Simulation summary

* Cs2NiCl5 (#107): HSE06 maximum atom-resolved spin moment 0.830 μB
* YAu2Ga4 (#62): r2SCAN DOS at the Fermi level (SOC included) 0.25 per eV per atom
* In4GeP2S (#121): HSE06 CBM effective mass 0.07 m_e
* Hf0.4Ta0.35Ba0.25O1.93 glass: r²SCAN+rVV10 (remark: a learned potential made the glass) κ_min (Cahill-Pohl, 300 K) 0.70 W/mK, Cahill–Pohl κ_min in the high-temperature limit 0.75 W/mK, longitudinal speed of sound 3.97 km s⁻¹, v_T 2.07 km s⁻¹
* epsilon-iron monosilicide, Ti atom occupying a Fe lattice site, 1-in-16 replacement: SevenNet-0 (machine-learned potential) substitution energy E_sub -0.22 eV
* Li2GeVO5 (#129): r²SCAN+U mean atomic volume 10.6 Å³ per atom
* TiVS3 (P21/m): r2SCAN maximum on-site magnetic moment 1.60 μB, saturation magnetic polarisation J_s 0.00 T, spin polarization ratio at the Fermi energy (absolute value) 0.00 %, energy change from FM to the most stable non-FM ordering -14 meV per magnetic atom
* C30H18 (#14): PET-OMAD-S+D3(BJ) (machine-learned potential) mean atomic volume 8.8 Å³ per atom [lab value: volume 9.30 Å³/atom (100 K, diffraction)]
* Sr5Ca4Mg (#123): r2SCAN average Bader volume of Sr 32.8 Å3, average Bader volume of Ca 63.3 Å3, average Bader volume of Mg 55.7 Å3
* PtTi2Te6 (P-31m): r²SCAN+rVV10 platinum 5d density of states at the Fermi energy per eV per platinum atom 0.26, titanium 3d density of states at the Fermi energy per eV per titanium atom 1.25, tellurium 5s density of states at the Fermi energy per eV per tellurium atom 0.008, tellurium 5p density of states at the Fermi energy per eV per tellurium atom 0.13
* CoSn4 (#68): SevenNet-l3i5 (machine-learned potential) mean atomic volume 22.7 Å³ per atom
* CaAg2SnSe4 (#74): r2SCAN Ag 4d orbital occupancy per atom 9.8, mean energy of the filled silver 4d states measured from the Fermi level -3.42 eV, Sn 5s orbital occupancy per atom 1.4, mean energy of the filled tin 5s states measured from the Fermi level -7.15 eV, Sn 5p orbital occupancy per atom 2.0, Se 4p orbital occupancy per atom 4.8